First-principles data

compound & symmetry & case & theory & remark & result & lab value \\
\hline
(011)-oriented ScPS4 surface & P-1, No. 2 & top layer S, then S, P and Sc & r2SCAN+rVV10 & - & azimuthally averaged tensile surface stress 0.2 N/m & - \\
K3Nd(PO4)2 & P21/m & O vacancy, site 2e at 0.94 0.25 0.9 & r2SCAN with HSE06 band edges & further charges may be stable; The perfect crystal gains by a distortion that a defect or a carrier set off in another calculation, so it is probably unstable at 0 K, and these numbers are for the undistorted form & ZPL position for electron capture by a center of charge +1 3.99 eV; reorganisation energy λ for electron capture by a centre of charge +1 1.82 eV; mean energy of the phonons coupled to electron capture by a center of charge +1 77 meV; lower bound to the Huang-Rhys S factor for electron capture at a centre in charge state +1 23.8; classical ΔE_b for nonradiative electron capture at charge +1 0.65 eV; vertical emission energy for radiative electron capture by the +1 state 2.17 eV & - \\
Bi2Ti4O11 & C2/c & electrons & r2SCAN + spin-orbit coupling & - & absolute Seebeck coefficient S(T = 600 K) at doping level N = 1e+18 cm⁻³ -682 uV/K; absolute Seebeck coefficient S(T = 600 K) at doping level N = 1e+19 cm⁻³ -484 uV/K; absolute Seebeck coefficient S(T = 600 K) at doping level N = 1e+20 cm⁻³ -288 uV/K; absolute Seebeck coefficient S(T = 600 K) at doping level N = 1e+21 cm⁻³ -105 uV/K & - \\
GaBiTl2O4 & Pmn21, No. 31 & - & r2SCAN+rVV10 shifted to the HSE06 gap & - & calculated absorption onset relative to the band gap 0.56 eV; lowest photon energy with direct absorption coefficient α_dir ≥ 10 μm⁻¹ 3.16 eV; direct optical absorption coefficient α at λ = 589 nm 0.00 per μm; ideal solar cell efficiency η (thickness L = 0.5 μm, direct absorption) 7.4 % & - \\
(010)-oriented alpha-V2Mg2O7 surface & - & top layer O (out of MgO5), then V, O, MgO4 (out of MgO5) and Mg & DFT (r2SCAN) & - & surface formation energy 0.62 J/m² & - \\
TaLi3O4 & P-421m, No. 113 & - & DFT (PBEsol) & - & calculated band-gap energy 4.23 eV & TaLi3O4 (alloy, Fm-3m): band gap 4.65 eV \\
interfacial F interstitial, TiSi(101) on Si(001) & - & areal density 1.69 × 10¹⁴ cm⁻² & hybrid DFT (HSE06) & another sort of site lies lower; an idealized interface; the same calculation in r2SCAN failed its lab check & segregation energy from bulk Si -1.36 eV; segregation energy from bulk TiSi -2.12 eV; energy to move the dopant from the silicon interior to the TiSi interior 0.76 eV; electron Schottky barrier height shift, doped minus undoped 0.02 eV & - \\
AlPt2Mg3Y3 & P-62m, No. 189 & - & DFT (r2SCAN) & - & energy width ΔE of the hyperbolic window 0.00 eV; absorptive part ε_2 of the interband dielectric function averaged from 800 to 2500 nm 37 & - \\
SnNb2C MAX phase & - & - & PBE0 & - & elastic stiffness coefficient c33 302 GPa; elastic stiffness coefficient c44 129 GPa; elastic stiffness coefficient c66 94.0 GPa & - \\
Bi2SrS6 & P-31m, No. 162 & - & DFT (PBEsol) & - & ΔE_f -0.29 eV per atom & - \\
P3221 SiO2(10-10) on Pnma SnSe(100) & - & - & r2SCAN+rVV10 with HSE06 band edges & - & VBM of SiO2 relative to SnSe -3.80 eV; CBM of SiO2 relative to SnSe 3.08 eV & - \\
OsNa2O5 & Cc, No. 9 & - & DFT (r2SCAN) & - & B/G ratio 2.38; longitudinal sound velocity 3.28 km/s; transverse sound velocity 1.70 km/s; v_m 1.91 km/s; θ_Debye 236 K; minimum phonon thermal conductivity 0.64 W/m-K & - \\
Ga4Cu3NiY2 & P-4m2, No. 115 & - & DFT (r2SCAN) & - & resistivity–mean free path product along the worst axis 18.3 ×10⁻¹⁶ Ω m² & - \\
Zn2CoMg & I4/mmm, No. 139 & - & DFT (r2SCAN) & - & Co atomic magnetic moment μ(Co) 1.38 μ_B; Zn atomic magnetic moment μ(Zn) -0.04 μ_B & - \\
GaPdSc2 & P4/mmm, No. 123 & - & DFT (r2SCAN) & - & energy width ΔE of the hyperbolic window 0.00 eV; absorptive part ε_2 of the interband dielectric function averaged from 800 to 2500 nm 35 & - \\
Ru4BaSi4 & P42/n, No. 86 & recoil-free γ-ray resonance absorption by ruthenium-99 & DFT (r2SCAN) & - & Ru Mössbauer shift δ (w.r.t. Ru metal) -0.45 mm/s; eQV_zz(Ru) 0.18 mm/s; electric field gradient V_zz at Ru 2.37 ×10²¹ V/m²; EFG asymmetry parameter η at the Ru site 0.88 & - \\
SnTe0.5Sb0.5 & Fm-3m & random alloy & r2SCAN+rVV10 & - & V/N 29.7 Å³/atom & - \\
MnFePd6 & P4/mmm & - & DFT (r2SCAN) & metallic, and in good metals electrons carry most of the heat & B/G ratio 2.62; longitudinal sound velocity 4.97 km/s; transverse sound velocity 2.50 km/s; v_m 2.80 km/s; θ_Debye 342 K; minimum phonon thermal conductivity 0.93 W/m-K & - \\
Na6Si2Se7 & C2/c & - & hybrid DFT (HSE06) & - & calculated smallest direct band-gap energy E_g,dir 3.35 eV; calculated electronic band gap E_g with SOC included 3.30 eV & - \\
ZnFe3Nb2 & P63/mmc, No. 194 & - & DFT (r2SCAN) & metallic, and in good metals electrons carry most of the heat & B/G ratio 2.21; longitudinal sound velocity 5.64 km/s; transverse sound velocity 2.99 km/s; v_m 3.34 km/s; θ_Debye 415 K; minimum phonon thermal conductivity 1.1 W/m-K & - \\
ScHo2Na3Te6 & C2/m, No. 12 & - & r2SCAN+rVV10 & - & electron effective mass along [010] 0.46 m_e; conduction-band effective mass at 4° from the a axis 0.49 m_e; effective electron mass at 4° to the ab-plane normal 0.82 m_e & - \\
rhombohedral YOF & - & Si–vacancy pair moving on the Y sublattice, charge state -2 & hybrid DFT (HSE06) & - & E_mig within the (0 0 1) plane 2.77 eV; highest saddle-point energy for solute jumps 2.11 eV & - \\
monoclinic Sr2SiO4 & - & - & G0W0 from r2SCAN (with r2SCAN's spin-orbit coupling added) & - & calculated min. direct gap (G0W0, incl. SOC) 7.63 eV; calculated minimum direct gap minus fundamental gap from G0W0 with spin-orbit coupling 0.03 eV & - \\
BaZrB2O6 & R-3, No. 148 & O vacancy defect (Vac_O) & r2SCAN with HSE06 band edges & further charges may be stable & ZPL energy for hole capture by the 0 charge state 3.29 eV; relaxation energy E_rel (hole capture, initial charge 0) 1.51 eV; peak photon energy emitted if hole capture by the 0 charge state is radiative 1.78 eV; luminescence band width at room temperature for capture of a hole by the defect with charge 0 0.91 eV & - \\
zinc-blende CdS & F-43m, No. 216 & - & AFQMC on cohesion (with the RPA's size correction) & - & atomisation energy per atom calculated with AFQMC 2.871 eV per atom; ratio of the correlation contribution to the total cohesive energy 39 % & CdS (P63mc): cohesive energy 2.85 eV per atom (Born-Haber cycle) \\
(010)-oriented AgSrBa2 surface & Pnma, No. 62 & 11.1 Å thick film & DFT (r2SCAN) & - & surface formation energy 0.37 J/m² & - \\
V2TiO6 & Cm, No. 8 & - & r2SCAN+U & - & magnetic moment per atom 0.00 Bohr magnetons per atom & - \\
amorphous Bi56Ta44 oxide & - & - & r2SCAN+rVV10 & a learned potential made the glass; this method failed its lab check; its conductivities tend to be low & Allen-Feldman thermal conductivity at room temperature 0.585 W/m-K; thermal diffusivity κ/(ρc) at room temperature 0.276 mm²/s & - \\
2D heterostructure SnS/ZnPS3 & - & - & r2SCAN+rVV10 with HSE06 band edges & this method failed a lab check: barrier for holes & VBM of ZnPS3 relative to SnS -1.702 eV & - \\
TlLa3C & Pm-3m, No. 221 & - & DFT (r2SCAN) & - & K_0 59 GPa & - \\
Mn2Co2IrPtGa2 & P-4m2 & - & DFT (r2SCAN) & - & Re(ε) at 633 nm 11; imaginary part of the dielectric function at 633 nm 14 & - \\
AgSO3F & P21, No. 4 & - & DFT (r2SCAN) & - & static relative permittivity 6.0 & - \\